Crystal; Symmetry; System; observed; Functional; Remark; Computed electronic band gap [eV]
RbCeZnS3; Cmcm; -; -; DFT-HSE06; -; 3.3
La2Pd5Ge; I4mm; -; -; DFT-r2SCAN; -; 0.0
V₄SnB₂Se; P6̄m2; -; -; PBEsol+DMFT; -; 0.0
Ca₄PI₅; C2/m; -; -; DFT-HSE06; -; 2.9
MgLaCu₂; Fm3̄m; +2.4% biaxial strain in the (111) plane; -; HSE12s; -; 0.0
Sr₄Ti₃O₁₀; I4/mmm; -0.5% biaxial strain in the (001) plane; Sr4Ti3O10 (I4/mmm): band gap 3.39 eV (film, 49.3 nm, in the basal plane, ellipsometry and reflectivity); DFT-HSE06; -; 3.3
orthorhombic CaHfO₃; -; -; -; DD-r2SCANH with spin-orbit coupling; -; 7.2
LaNpCl6; P-6; -; -; DFT-HSE06; -; 3.9
SnTaSe₂; P6₃/mmc; -; -; DFT-HSE06; -; 0.0
Hf2WAl3; R-3m; -; -; DFT-r2SCAN; -; 0.0
TiAg₅; P4/mmm; -; -; LDA (VWN); -; 0.0
CaBi₂O₄; C2/m; (001) facet, 6.1 Å film; -; WC; -; 2.2
LaAlWO₆; P312; -; -; mBEEF; -; 3.5
Sr₃Ir₂Ge₃; Cmcm; -; -; DFT-HSE06; -; 0.0
LiBrO₄·3H₂O; P6₃mc; -; -; r2SCAN+rVV10; -; 4.1
L12 TiPd₃; -; -2% biaxial strain in the (111) plane; -; DFT (LDA); -; 0.0
Li6PO5Br; F-43m; -; -; DSH; -; 9.0
Mg₂AgAlS₄; I4̄2m; -; -; vdW-DF3-opt2; -; 2.3
Zn₃Se₂Te; P31m; -; -; DFT-HSE06; -; 1.9
CuAl₀.₇₅Ga₀.₂₅Te₂; I4̄2d; random solid solution; -; DFT-HSE06; -; 1.9
Pd₂RhO₆; P4₂/mnm; -; -; DFT-HSE06; -; 0.3
In3Ga2P5; Imm2; -; -; r2SCAN+D4; -; 1.3
InGa6P4Sb3; Cm; +1.5% uniaxial strain along [010]; -; WC; doubtful: the gap is so narrow that the bands may be crossed or inverted; 0.1
PbTiF₆; R3̄m; -; -; DFT-HSE06; -; 6.0
Lu3O8; P-62m; -; -; DFT-PBEsol; -; 0.0
Ca₃YRhO₆; R3̄c; -; -; DFT-HSE06; -; 4.1
TiRhSi; Pnma; (100) surface, 12.4 Å film; -; SCAN+rVV10; -; 0.0
K₂Pa₂USe₆; C2/m; -; -; DFT-HSE06; -; 0.0
KInP₂S₇; C2; -; -; DFT-HSE06; -; 3.2
La₄Ag₂O; I4/mmm; -; -; DFT-HSE06; -; 0.0
Fe₄IrCoGe₂; P4̄m2; -; -; DFT-HSE06; -; 0.0
Sm3GaO6; Cmc21; -; -; DFT-r2SCAN; 4f levels left out; 4.3